When intermetallic CrRhIr6 in P4/mmm is calculated with r2SCAN, the volume per atom is 13.9 Å3/atom.
When orthorhombic LaYO3 in Pnma is calculated with r2SCAN, the frequency of the strongest IR mode is 305 cm⁻¹, the infrared intensity IIR of the strongest IR-active phonon is 812 km/mol, the total infrared absorption intensity is 4814 km/mol and the frequency of the highest polar LO mode is 612 cm⁻¹.
We ran r2SCAN on intermetallic WPd12In3 in P4/mmm and found that its plasma energy is 2.91 eV, its √⟨v_F²⟩ is 3.56 ×10⁵ m/s, its ρ0λ product is 23.4 ×10⁻¹⁶ Ω m², its min. plasma freq. is 1.66 eV, its maximum plasma frequency is 3.36 eV and its product of resistivity and electron mean free path along the most favourable axis is 17.7 ×10⁻¹⁶ Ω m².
We ran r2SCAN+rVV10 on VSe4 in C2/c (at 300 K) and found that its cubic anharmonic force as a percentage of the harmonic force at classical thermal displacements is 19, its percentage contribution of four-phonon processes to the scattering of heat-carrying phonons is 10 and its Wigner coherence term as a percentage of total κL is 4.
We ran HSE06 + spin-orbit coupling on holes in SrHCl in P4/nmm (remark: The holes are so heavy that they may hop rather than move in bands, which the calculation assumes) and found that its maximum power factor divided by relaxation time at 300 K is 12 ×10¹⁰ W/(m K² s), its maximum power factor divided by relaxation time at 600 K is 20 ×10¹⁰ W/(m K² s) and its maximum power factor divided by relaxation time at 900 K is 25 ×10¹⁰ W/(m K² s).
We ran r2SCAN on the barium vanadium hydride Ba2VH6 in Fm-3m and found that its largest local spin moment inside an integration sphere is 1.70 μ_B.
When lithium indium telluride in P-3m1 is calculated with GAM, the shear modulus (VRH average) is 5.35 GPa, the E_VRH is 14.95 GPa, the elastic modulus C11 is 44.35 GPa, the elastic modulus C12 is 25.27 GPa and the elastic modulus C13 is 10.79 GPa.
When the beta-iron tetraphosphide(131) surface (outermost layer P, subsurface P and Fe, from the bulk band edges) is calculated with HSE06, the surface electron affinity is 4.11 eV.
We ran r2SCAN on intermetallic Mo2WCo5Ni4 in Pmm2 (under an applied pressure of 2 GPa) and found that its volume per atom is 11.3 Å3/atom.
We ran r2SCAN+rVV10 on rhodium(III) bromide in C2/m and found that its bandgap pressure coefficient αP is -26.2 meV/GPa, its calculated V(dE_g/dV) is 0.59 eV, its calculated logarithmic volume derivative of the minimum direct bandgap is 1.99 eV and its bulk modulus (K) is 22.7 GPa.
When CuZn2AlSe4 in Pmn21 is calculated with derived from DFT (r2SCAN), the band gap of the r2SCAN starting point for G0W0 is 1.58 eV.
When the PtCoO2 (11-20)/ZnSb2O6 (100) interface is calculated with r2SCAN+rVV10, the closest atomic contact across the interface is 1.78 Å and the interfacial dipole energy is -2.13 eV.
We ran r2SCAN+rVV10 on the thallium silver technetium bromide TlAgTcBr6 in P312 and found that its net spin moment is 0.00 Bohr magnetons per atom.
We ran r2SCAN on WC-type molybdenum phosphide ([11-20]–[0001] shear strain: +3.6%) and found that its lowest zone-center optical phonon frequency (negative if imaginary) is 371.0 cm⁻¹.
When Ge0.71875Si0.28125/Sn0.03125Ge0.96875 (substrate: Ge(001)) is calculated with HSE06 + spin-orbit coupling, the conduction band offset of the second layer with respect to the first layer is 0.0785 eV, the valence band offset of the first layer with respect to the second layer is -0.239 eV, the calculated band gap Eg of the first layer is 0.774 eV and the calculated band gap Eg of the second layer is 0.614 eV.
When the magnesium cadmium zinc telluride MgCd2ZnTe4 in R3m is calculated with HSE03, the calculated band gap is 1.56 eV.
We ran HSE06+D3(BJ) on C4F12P2 in P-1 (under an applied pressure of 0.5 GPa) and found that its lowest zone-center optical phonon frequency (negative if imaginary) is 19.07 cm⁻¹.
We ran r2SCAN on SmCo2B2 in I4/mmm and found that its free-carrier plasma energy without interband screening is 4.17 eV, its minimum principal-axis bare plasma energy ħω_p,min is 3.77 eV, its lowest plasmon excitation energy is 14.34 eV, its solar absorptivity of the opaque material is 47 %, its VLT (10 nm film) is 30 % and its energy width ΔE of the hyperbolic window is 0.00 eV.
We ran r2SCAN on intermetallic YAu2In4 in P21/m and found that its Au–In nearest-neighbor distance is 2.80 Å and its Y–In nearest-neighbor distance is 3.26 Å.
When the strontium tin telluride Sr4SnTe5 in I4/mmm is calculated with MACE-MPA-0 (machine-learned potential), the lowest zone-center optical phonon frequency (negative if imaginary) is -67.54 cm⁻¹.
We ran PET-OMAD-S (machine-learned potential) on BaSrBi2S5 in Cm and found that its ΔHf is -1.13 eV/atom.
When the barium calcium sulfide Ba2CaS3 in P-3m1 is calculated with r2SCAN+rVV10, the calculated lowest direct bandgap is 2.74 eV.
When MgZrN2 in R-3m is calculated with PBEsol, the lowest zone-center optical phonon frequency (negative if imaginary) is 169.4 cm⁻¹, the orientationally averaged electronic relative permittivity εr,∞ is 8.826, the lattice thermal conductivity (κxx + κyy + κzz)/3 at 300 K is 17.15 W/mK, the κ_lat ⊥ c at 300 K is 19.79 W/mK, the κL,c(300 K) is 11.87 W/mK and the isotropic average of the lattice thermal conductivity tensor at 300 K in the absence of isotopic disorder is 17.84 W/mK.
We ran r2SCAN+U on vanadium dioxide in Pmma and found that its volume per atom is 9.9 Å3/atom. When VO2 (P21/c) is measured, the volume is 9.79 Å³/atom (diffraction).
When intermetallic BaPdZn2Ga in Imm2 is calculated with r2SCAN, the rigidity modulus is 15.4 GPa, the Young's modulus is 42.0 GPa, the Poisson ratio is 0.36, the ρ is 6.79 g/cm3, the bulk modulus (K) is 49.9 GPa and the universal anisotropy index (5G_V/GR + KV/KR − 6) is 1.2.
We ran r2SCAN+rVV10 on the rubidium mercury palladium bromide Rb2Hg2PdBr8 in C2/m and found that its average Bader volume of Rb is 27.4 Å³, its average Bader volume of Hg is 24.1 Å³, its average Bader volume of Pd is 19.8 Å³ and its average Bader volume of Br is 35.2 Å³.
We ran r2SCAN on the intermetallic RbAu5(10-10) surface in P6/mmm (outermost layer a half layer of RbAu, subsurface Au) and found that its surface formation energy is 0.71 J m⁻².
When lead zirconate in P21/m is calculated with HSE06, the calculated band gap is 3.87 eV.
When the cesium sodium chromium fluoride Cs2NaCrF6 in Fm-3m is calculated with LDA, the largest on-site spin moment is 2.660 μ_B.
When CaMn4Al8 in I4/mmm is calculated with r2SCAN, the volume per atom is 16.0 Å3/atom.
We ran r2SCAN on Ca2Pd3ZnAl4 in P-4m2 and found that its ε2^inter(3 eV) is 4.1 and its ε2^inter(5 eV) is 5.7.
We ran r2SCAN on SbSe2 in C2/m and found that its r2SCAN high-frequency relative permittivity is 14.31.